Computed values

Compound, Space group, System, Theory, Remark, Result, measured
Co4Ni, Immm, "+2.4% biaxial strain in the (100) plane, other dimensions held", PBEsol+DMFT, -, linear specific heat coefficient γ 101.70 mJ/(mol K²), -
rhombohedral lithium uranium vanadium selenide Li3U3VSe8, "R-3m, rhombohedral", -, r²SCAN, -, energy above the hull (EAH) 13 meV/atom; cohesive energy 4.56 eV atom⁻¹; N(EF) 0.25 per eV per atom; γ_band 8.8 mJ/(mol K²); density 6.42 g cm⁻³; formation energy E_f calculated with spin–orbit coupling (SOC) -1.484 eV atom⁻¹, -
calcium ferrite-type strontium indium oxide (SrIn2O4), -, -, r²SCAN, -, phonon entropy Sph(50 K) 9.1 J/(mol K); phonon entropy Sph(100 K) 38.5 J/(mol K); phonon entropy Sph(200 K) 102.2 J/(mol K); phonon entropy Sph(298 K) 155.4 J/(mol K); phonon entropy Sph(600 K) 264.6 J/(mol K); phonon entropy Sph(1000 K) 351.4 J/(mol K), -
rhombohedral cadmium carbodiimide (CdCN2), "R-3m, rhombohedral", -, PBEsol, -, S(298.15 K) 85.04 J/(mol K), -
rhombohedral Ba-Al compound Ba5Al9, "R-3m, rhombohedral", -, r²SCAN, -, energy above the hull (EAH) 21 meV/atom; cohesive energy 3.31 eV atom⁻¹; N(EF) 0.35 per eV per atom; γ_band 11.5 mJ/(mol K²); density 3.94 g cm⁻³, -
monoclinic Mg-Al compound Mg7Al3, "C2/m, monoclinic", -, r²SCAN, -, energy above the hull (EAH) 30 meV/atom; cohesive energy 2.26 eV atom⁻¹; N(EF) 0.36 per eV per atom; γ_band 8.6 mJ/(mol K²); density 2.06 g cm⁻³, -
monoclinic Zr-Pt-Ni-Pd compound Zr4Pt2NiPd, "Pm, monoclinic", -, PBEsol+DMFT, -, linear specific heat coefficient γ 14.496 mJ/(mol K²), -
La2GdO3, P-3m1, -, "r2SCAN, harmonic, at constant volume", -, "molar heat capacity at constant volume at 298 K (harmonic, r²SCAN) 133.8 J/(mol K)", -
tetragonal lanthanum rhodium copper silicide LaRhCuSi2, "I-4m2, tetragonal", -, r²SCAN, -, energy above the hull (EAH) 76 meV/atom; cohesive energy 5.32 eV atom⁻¹; N(EF) 0.65 per eV per atom; γ_band 7.65 mJ/(mol K²); density 6.91 g cm⁻³, -
orthorhombic cesium telluride Cs2Te3, "Cmc2_1, orthorhombic", -, "r2SCAN, harmonic", -, high-to-low edge ratio of the lowest-lying vibrational band gap at the r2SCAN level (1 if no gap opens) 1.65; zero-point energy (r2SCAN) 12.5 meV/atom; r2SCAN vibrational entropy at 298 K 286.5 J/(mol K), -
Hf4N, Pm-3m, -, PBEsol, -, lowest zone-centre optic mode frequency (negative when imaginary) 119.4 cm⁻¹; coefficient of linear expansion at 300 K averaged over the three principal axes 6.113 ppm/K; Grüneisen parameter at 300 K 1.358; Cp (300 K) 115.80 J/(mol K); S(298.15 K) 175.10 J/(mol K), -
Ce3Pb3Sn4, Cmmm, -, r²SCAN, -, energy above the hull (EAH) 5 meV/atom; cohesive energy 3.94 eV atom⁻¹; N(EF) 0.56 per eV per atom; γ_band 13.2 mJ/(mol K²); density 8.77 g cm⁻³, -
BeP2, P41212, -, r²SCAN, -, heat capacity Cv at 50 K 4.2 J/(mol K); heat capacity Cv at 100 K 17.1 J/(mol K); heat capacity Cv at 200 K 41.1 J/(mol K); heat capacity Cv at 298 K 54.9 J/(mol K); heat capacity Cv at 600 K 68.7 J/(mol K); heat capacity Cv at 1000 K 72.6 J/(mol K), -
Zr3Ru2RhGa3, P-62m, -, r²SCAN, -, energy above the hull (EAH) 41 meV/atom; cohesive energy 5.58 eV atom⁻¹; N(EF) 0.67 per eV per atom; γ_band 14.22 mJ/(mol K²); density 8.63 g cm⁻³, -
BaCaZn3, Cmcm, -, r²SCAN, -, energy above the hull (EAH) 64 meV/atom; cohesive energy 1.91 eV atom⁻¹; N(EF) 0.80 per eV per atom; γ_band 9.40 mJ/(mol K²); density 4.50 g cm⁻³, -
tetragonal Si3MoRu2, "P4/mmm, tetragonal", -, PBEsol+DMFT, -, linear specific heat coefficient γ 7.410 mJ/(mol K²), -
LaRuGa3, Pm-3m, -, r²SCAN, -, energy above the hull (EAH) 67 meV/atom; cohesive energy 4.32 eV atom⁻¹; N(EF) 0.49 per eV per atom; γ_band 5.75 mJ/(mol K²); density 7.85 g cm⁻³, -
tetragonal V-Mo-Co compound VMoCo6, "P4/mmm, tetragonal", -, r²SCAN, -, energy above the hull (EAH) 125 meV/atom; cohesive energy 4.75 eV atom⁻¹; N(EF) 0.39 per eV per atom; γ_band 7.44 mJ/(mol K²); density 9.42 g cm⁻³, -
NiMnF6, R-3, -, r2SCAN+U, -, phonon entropy Sph(50 K) 8.8 J/(mol K); phonon entropy Sph(100 K) 37.6 J/(mol K); phonon entropy Sph(200 K) 105.6 J/(mol K); phonon entropy Sph(298 K) 163.2 J/(mol K); phonon entropy Sph(600 K) 286.4 J/(mol K); phonon entropy Sph(1000 K) 384.0 J/(mol K), -
orthorhombic gold indium antimonide Au2InSb, "Amm2, orthorhombic", -, r²SCAN, -, energy above the hull (EAH) 57 meV/atom; cohesive energy 3.06 eV atom⁻¹; N(EF) 0.36 per eV per atom; γ_band 3.44 mJ/(mol K²); density 11.94 g cm⁻³; formation energy E_f calculated with spin–orbit coupling (SOC) -0.110 eV atom⁻¹, -
tetragonal Mn-Ir compound MnIr3, "P4/mmm, tetragonal", -, PBEsol+DMFT, not the ground state, linear specific heat coefficient γ 24.756 mJ/(mol K²), -
monoclinic La4Bi2PTe, "P2/m, monoclinic", -, r2SCAN+rVV10, -, energy above the hull (EAH) 51 meV/atom; cohesive energy 5.07 eV atom⁻¹; N(EF) 0.31 per eV per atom; γ_band 5.84 mJ/(mol K²); density 7.05 g cm⁻³; formation energy E_f calculated with spin–orbit coupling (SOC) -1.554 eV atom⁻¹, -
SrMgPt2In, I-4m2, -, r²SCAN, -, energy above the hull (EAH) 34 meV/atom; cohesive energy 4.31 eV atom⁻¹; N(EF) 0.40 per eV per atom; γ_band 4.65 mJ/(mol K²); density 9.20 g cm⁻³; formation energy E_f calculated with spin–orbit coupling (SOC) -0.829 eV atom⁻¹, -
hexagonal KPb2(CO3)2F, "P6_3/mmc, hexagonal", -, r2SCAN+rVV10, -, heat capacity Cv at 50 K 73 J/(mol K); heat capacity Cv at 100 K 138 J/(mol K); heat capacity Cv at 200 K 186 J/(mol K); heat capacity Cv at 298 K 212 J/(mol K); heat capacity Cv at 600 K 259 J/(mol K); heat capacity Cv at 1000 K 281 J/(mol K), -
Bi2Ge3Te6, R3m, -, r2SCAN+rVV10, -, phonon entropy Sph(50 K) 103 J/(mol K); phonon entropy Sph(100 K) 240 J/(mol K); phonon entropy Sph(200 K) 414 J/(mol K); phonon entropy Sph(298 K) 519 J/(mol K); phonon entropy Sph(600 K) 710 J/(mol K); phonon entropy Sph(1000 K) 849 J/(mol K), "standard entropy = 553.7 J/(mol K) (powder, 298 K, EMF of concentration cells)"
orthorhombic iridium tantalum silicide Ir2TaSi, "Cmcm, orthorhombic", -, r²SCAN, -, energy above the hull (EAH) 69 meV/atom; cohesive energy 7.46 eV atom⁻¹; N(EF) 0.35 per eV per atom; γ_band 3.28 mJ/(mol K²); density 16.76 g cm⁻³; formation energy E_f calculated with spin–orbit coupling (SOC) -0.729 eV atom⁻¹, -
Ti4C3P, R-3m, -, r²SCAN, -, energy above the hull (EAH) 40 meV/atom; cohesive energy 6.64 eV atom⁻¹; N(EF) 0.22 per eV per atom; γ_band 4.08 mJ/(mol K²); density 4.72 g cm⁻³, -
orthorhombic magnesium iridium germanide Mg2Ir2Ge, "Immm, orthorhombic", -, r²SCAN, -, energy above the hull (EAH) 9 meV/atom; cohesive energy 4.78 eV atom⁻¹; N(EF) 0.38 per eV per atom; γ_band 4.50 mJ/(mol K²); density 9.86 g cm⁻³; formation energy E_f calculated with spin–orbit coupling (SOC) -0.454 eV atom⁻¹, -
tetragonal Sn4SbAs5, "I4/mmm, tetragonal", -, r²SCAN, -, energy above the hull (EAH) 43 meV/atom; cohesive energy 3.01 eV atom⁻¹; N(EF) 0.35 per eV per atom; γ_band 8.2 mJ/(mol K²); density 6.74 g cm⁻³; formation energy E_f calculated with spin–orbit coupling (SOC) -0.014 eV atom⁻¹, -
rhombohedral W-Ru-Co compound WRu2Co, "R-3m, rhombohedral", -, PBEsol+DMFT, -, linear specific heat coefficient γ 32.252 mJ/(mol K²), -
tetragonal Ta-Fe-Zn compound Ta4FeZn, "P4/mmm, tetragonal", -, PBEsol+DMFT, -, linear specific heat coefficient γ 16.134 mJ/(mol K²), -
orthorhombic Y-Ru-Ni-Zn compound Y2RuNiZn, "Imm2, orthorhombic", "(001) biaxial strain, ε = -2%", PBEsol+DMFT, -, linear specific heat coefficient γ 8.520 mJ/(mol K²), -